Ca$_3$Ni$_6$IrB$_2$ in R$\bar{3}$m, No. 166
functional: r²SCAN
remark: metallic, and in good metals electrons carry most of the heat
Pugh's ratio B/G: 2.12
speed of sound (longitudinal): 5.44 km s⁻¹
v$_t$: 2.93 km s⁻¹
v$_m$: 3.27 km s⁻¹
T$_{Debye}$: 409 K
minimum lattice thermal conductivity: 1.1 W/m·K

Li4ZrTiO6 in C2
functional: r²SCAN
density of states effective mass for electrons: 2.6 m0
N$_c$ at 300 K: 1.1e+20 cm^-3
energy separation to the next conduction band: 0.16 eV
m$_h$*: 2.2 m0
density-of-states mass m$_d$* for holes: 6.1 m0
N$_V$ (300 K): 3.8e+20 cm^-3

SrCaFe$_2$As$_2$F$_2$ in P4mm, No. 99
functional: r2SCAN and PBEsol+U
remark: signs depend on the cell's orientation
e$_{15}$: -0.18 C m⁻²
e$_{31}$: -0.06 C m⁻²
e$_{33}$: 0.00 C m⁻²

TmRuGa$_3$ in Pm$\bar{3}$m, No. 221
functional: r²SCAN
unscreened intraband plasma energy: 3.70 eV
position of the lowest plasmon resonance: 16.99 eV
solar energy absorption of an opaque layer: 47 %
visible transmittance T$_{vis}$ at a film thickness of 10 nm: 19 %
mean ε2 over 800–2500 nm (interband only, no Drude term): 22

Cu$_2$MoSe$_4$ in I$\bar{4}$2m, No. 121
functional: r²SCAN
theoretical smallest direct gap: 1.34 eV

Bi$_6$Zn$_3$Fe$_4$O$_{24}$ in P$\bar{1}$, No. 2
functional: r2SCAN+U
density of states effective mass for electrons: 0.30 m0
N$_c$ at 300 K: 4.1e+18 cm^-3
splitting between the lowest CB and the next like-spin CB: 1.05 eV
m$_h$*: 9.2 m0
density-of-states mass m$_d$* for holes: 7.9 m0
N$_V$ (300 K): 5.6e+20 cm^-3

HfCo$_4$Au in F$\bar{4}$3m, No. 216
functional: r²SCAN
L*: 78
CIELAB a*: 0.00
CIELAB yellow-blue coordinate b*: 3
CIELAB chroma: 3

ZnVF$_6$ in P312, No. 149
functional: MACE-MPA-0 (machine-learned potential)
cell volume per atom: 12.8 Å³/atom

Ba$_2$Cu$_6$As$_3$ in P$\bar{6}$2m, No. 189
functional: r²SCAN
L*: 70
CIELAB a*: 6
CIELAB yellow-blue coordinate b*: -4
CIELAB chroma: 7

TiAu in P4/mmm, No. 123
functional: r²SCAN
cell volume per atom: 16.9 Å³/atom
expt.: TiAu (Pm-3m): volume = 17.23 Å³/atom (diffraction)

Ba$_4$Sn$_3$O$_{10}$ in I4/mmm, No. 139, (105) slab, terminated by a half-occupied layer of Ba$_2$O, with O beneath
functional: r²SCAN
average surface stress (f$_{xx}$ + f$_{yy}$)/2 (positive in tension): 0.1 N/m

MgCuAs in P4/nmm, interstitial H
functional: r2SCAN with HSE06 band edges
transition level ε(0/−1) measured from the VBM: 0.01 eV
transition level ε(0/−1) measured down from the CBM: 0.22 eV

Cs$_3$CeY$_2$Se$_6$ in C2/m, No. 12
functional: r2SCAN+rVV10
m$_e$*: 0.60 m0

fcc Ir in Fm-3m
functional: LAK
longitudinal sound speed c$_l$: 5.36 km s⁻¹
transverse speed of sound: 3.19 km s⁻¹
T$_{Debye}$: 429 K
expt.: longitudinal speed of sound = 5380 m/s (fcc, 293 K), transverse speed of sound = 3042 m/s (polycrystal, 293 K), Debye temperature = 420 K (calorimetric, limit T to 0 K)

Cs$_2$SnI$_6$ double perovskite
functional: r²SCAN
ΔE$_f$: -1.08 eV/atom

UCoSi$_2$ in Cmcm, No. 63
functional: r²SCAN
magnitude of the U spin magnetic moment with spin-orbit coupling: 1.87 μB